With r2SCAN+rVV10, we obtain for Fr2KScCl6 (space group Fm-3m) a cell volume per atom of 32.0 Å³/atom.
With PET-OMAD-S (machine-learned potential), we obtain for Al$_4$NPAs$_2$ (space group Pmm2, #25) an E$_f$ of -0.54 eV per atom.
With DFT-r2SCAN, we obtain for AgIrMg$_4$La$_2$ (space group Amm2, #38) an E$_f$ of -0.36 eV per atom.
With DFT-r2SCAN, we obtain for Sn$_2$La$_3$Ge$_2$ (space group Immm, #71) an interband part of Im ε(ω) at a photon energy of 3 eV of 15 and an interband part of Im ε(ω) at a photon energy of 5 eV of 8.1.
With r2SCAN+rVV10, we obtain for Sn$_3$SrSb$_4$ (space group Pnma, #62) an elastic modulus c$_{11}$ of 56.8 GPa, an elastic modulus c$_{12}$ of 27.1 GPa, an elastic modulus c$_{13}$ of 18.7 GPa, an elastic modulus c$_{22}$ of 78.7 GPa, an elastic modulus c$_{23}$ of 21.2 GPa and an elastic modulus c$_{33}$ of 51.2 GPa.
Calculations on a self-trapped hole in Ba3V2O8 (space group R-3m) with DFT-r2SCAN yield an energy gain upon self-trapping of 0.68 eV, a level position above the VBM of 2.14 eV, a lattice distortion energy of 1.46 eV and a barrier height for site-to-site hopping of 0.12 eV.
With DFT-PBEsol, we obtain for a neutral silver monovacancy in AgPd$_2$Y$_5$ (space group Fmmm, #69) (32-site supercell) a density of states N(E) averaged over approximately E$_F$ ± 0.4 eV of 1.105 states/eV per atom.
With r2SCAN+U, we obtain for Fe$_4$Gd$_4$O$_{11}$ (space group P1, #1) a closest Fe–O contact distance of 1.96 Å and a closest Gd–O contact distance of 2.19 Å.
With r2SCAN+rVV10, we obtain for MoIn$_4$Ni$_8$Te$_8$ (space group P6$_3$/mmc, #194) a magnetic moment per atom of 0.00 μB per atom.
Calculations on RbSn4S8 (space group C2/m) with r2SCAN+rVV10 yield a mean atoms-in-molecules (AIM) charge on Rb of 0.87 e, a mean atoms-in-molecules (AIM) charge on Sn of 1.62 e and a mean atoms-in-molecules (AIM) charge on S of -0.92 e.
With r2SCAN+D3(BJ)-ATM, we obtain for GaAl3N4 (space group Pmn21) an ε(0) of 8.5.
Calculations on the hcp scandium (0001) surface (Sc-terminated, with Sc beneath) with DFT-r2SCAN yield a work function Φ of 3.76 eV. In experiments on Sc (P63/mmc), the work function is 3.5 eV.
Calculations on C$_{10}$H$_{18}$N$_2$S$_2$ (space group C2/c, #15) with r2SCAN+rVV10 yield an electron occupation of the 3p subshell per sulfur atom of 4.4 and a centroid of the occupied S 3p PDOS (E$_{VBM}$ = 0) of -1.60 eV.
With r2SCAN + spin-orbit coupling, we obtain for conduction electrons in YLaS$_2$F$_2$ (space group P4mm, #99) a thermoelectric power at 600 K and a carrier density of 1e+18 cm⁻³ of -496 μV K⁻¹, a thermoelectric power at 600 K and a carrier density of 1e+19 cm⁻³ of -301 μV K⁻¹ and a thermoelectric power at 600 K and a carrier density of 1e+20 cm⁻³ of -126 μV K⁻¹.
With DFT-r2SCAN, we obtain for Hf$_2$CuNaSe$_5$ (space group Cmcm, #63) an electric field gradient (EFG) V$_{zz}$ at sodium nuclei of 0.186 ×10²¹ V/m², a quadrupole asymmetry parameter for sodium of 0.19, an absolute value of the nuclear quadrupole coupling constant of sodium of 0.468 MHz, a position of the highest-frequency peak in the sodium NQR spectrum of 0.235 MHz, an electric field gradient (EFG) V$_{zz}$ at copper nuclei of -0.85 ×10²¹ V/m² and a quadrupole asymmetry parameter for copper of 0.02.
With DFT-r2SCAN, we obtain for Ga$_3$Zn$_4$CuLa$_2$ (space group P-4m2, #115) a bare intraband plasma frequency ħω_p of 4.58 eV, a minimum Drude plasma frequency over polarization directions of 4.37 eV, a lowest plasmon energy of 13.15 eV, a percentage of solar radiation absorbed by an opaque slab of 40 %, a VLT (10 nm film) of 23 % and a hyperbolic window width of 0.00 eV.
With r2SCAN + spin-orbit coupling, we obtain for C7H5BrN2 (space group P21/c) a spin splitting of the valence band of 0.00 meV, a spin-splitting coefficient α$_{VB}$ of 0.00 eV Å, a spin splitting Δ$_{CB}$ of 0.00 meV and a spin-splitting strength α in the conduction band of 0.00 eV Å.
With r2SCAN+rVV10 with HSE06 band edges, we obtain for cubic GaN(110) contacted by ZrRu(110) (remark: this method failed a lab check: a barrier's change between two metals on one substrate) a Schottky barrier Φ$_n$ of 0.08 eV and a Schottky barrier Φ$_p$ of 2.93 eV.
With HSE06 with spin-orbit coupling where it matters, at 300 K, we obtain for wurtzite-derived MoZn$_3$N$_4$ an n-type DOS effective mass m$_d$* at the HSE06 level of 3.75 m_e.
Calculations on Zr3Fe8Al (space group P3m1) with r2SCAN + spin-orbit coupling yield a magneto-crystalline anisotropy energy density K$_{MCA}$ of 0.058 MJ/m³, a magnetocrystalline anisotropy energy of 0.0078 meV per magnetic atom and a spin magnetisation of 1.01 T.
With r2SCAN+rVV10 with HSE06 band edges, we obtain for F-43m BeTe(110) on P63mc GaN(11-20) a VBO (BeTe relative to GaN) of 1.75 eV and a CBO (BeTe relative to GaN) of 0.930 eV.
Calculations on FeBa$_2$TlO$_5$ (space group C2/c, #15) with r2SCAN+U yield a shear modulus of 35 GPa and a Young modulus of 91 GPa.
With r2SCAN + spin-orbit coupling, we obtain for InBi (indium monobismuthide) (space group P4/nmm, #129) (remark: The undoped crystal's own electrons and holes change the coefficient by 10 μV/K or more up to 10²⁰ per cm³ at 300 K, up to 10²¹ at 600 K and up to 10²¹ at 900 K, and the second set's often at heavier doping and lower temperature too. Those values hang on the overlap, and on giving electrons and holes the same relaxation time. r2SCAN can close a real gap. HSE06 gives these bands no gap) a ratio of electrical conductivity to relaxation time at 300 K without doping of 61 ×10¹⁸ per Ω m s, a ratio of electrical conductivity to relaxation time at 600 K without doping of 68 ×10¹⁸ per Ω m s and a ratio of electrical conductivity to relaxation time at 900 K without doping of 79 ×10¹⁸ per Ω m s.
Calculations on CaTiN2 (space group No. 122) (fixed CaSnN2 cell) with HSE06+BSE yield a lowest direct exciton binding energy of 0.454 eV, an excitation energy of the lowest-lying bright excitonic state of 3.208 eV and a refractive index at 589 nm including excitonic effects of 2.846.